First-principles data

Q: What does DFT-r2SCAN give for the hafnium tungsten carbide Hf2WC3 in Immm?
A: The compression modulus is 291 GPa.

Task: estimate the SevenNet-l3i5 (machine-learned potential) result for GaAlHgAgO4 in P-6m2 (2/2 superlattice).
Answer: compression modulus 128 GPa

Task: estimate the r²SCAN+rVV10 result for C8H9F8N4NiSb in P4/nmm.
Answer: compression modulus 43 GPa

Q: What does AM05 give for LaTeF in P63/mmc?
A: The compression modulus is 70 GPa.

Task: estimate the SevenNet-0 (machine-learned potential) result for Au3Zn in P-6m2.
Answer: compression modulus 124 GPa

Q: What does DFT-r2SCAN give for Ca3MgRh in C2/m?
A: The compression modulus is 30 GPa.

Q: What does DFT-r2SCAN give for the scandium iron gallium carbide Sc2Fe2Ga2C in C2/m?
A: The compression modulus is 109 GPa.

Q: What does DFT-r2SCAN give for Mg2BaGeSi in I4mm?
A: The compression modulus is 51 GPa.

Task: estimate the DFT-r2SCAN result for the Y-Fe-Co compound YFeCo2 in R-3m.
Answer: compression modulus 127 GPa

Q: What does DFT-PBEsol give for Nb6CN5 in P-31m?
A: The compression modulus is 337 GPa.

Q: What does DFT-r2SCAN give for the Pr-Zn-Sn compound Pr2Zn5Sn in Cmcm?
A: The compression modulus is 75 GPa.

Q: What does DFT-r2SCAN give for TiYSbO6 in P312?
A: The compression modulus is 162 GPa.

Task: estimate the DFT-r2SCAN result for the Ag-Cu-Al compound AgCu2Al4 in R-3m.
Answer: compression modulus 90 GPa

Task: estimate the DFT-PBEsol result for the beryllium copper scandium telluride Be2CuScTe4 in I-42m (using the Be2CuGaTe4 cell parameters).
Answer: compression modulus 69 GPa

Q: What does SevenNet-0 (machine-learned potential) give for PbCaSeO6 in P312?
A: The compression modulus is 91 GPa.

Q: What does DFT-PBEsol give for the vanadium ruthenium arsenide VRuAs in Pnma?
A: The compression modulus is 207 GPa.

Q: What does DFT-r2SCAN give for the rhodium tantalum sulfide RhTa3S6 in P6322?
A: The compression modulus is 110 GPa.

Task: estimate the r²SCAN+U result for the strontium iron scandium oxide Sr3Fe2ScO9 in P-3m1.
Answer: compression modulus 152 GPa

Q: What does r²SCAN+rVV10 give for the Ag-Sn compound Ag7Sn in P-6m2?
A: The compression modulus is 105 GPa.

Q: What does DFT-r2SCAN give for WC-type TaN?
A: The compression modulus is 361 GPa.
In the lab, it shows a bulk modulus of 369 GPa (powder, synchrotron XRD in a diamond anvil cell to 41 GPa).

Q: What does DFT-r2SCAN give for Cu2BeSiSe4 in I-42m?
A: The compression modulus is 76 GPa.

Q: What does DFT-PBEsol give for ordered Zr0.2Ti0.8N in I4/m?
A: The compression modulus is 288 GPa.

Q: What does PET-OMAD-S (machine-learned potential) give for CaLaAsTe in R3m?
A: The compression modulus is 43 GPa.

Task: estimate the DFT-r2SCAN result for ZrHfCS in P63mc.
Answer: compression modulus 178 GPa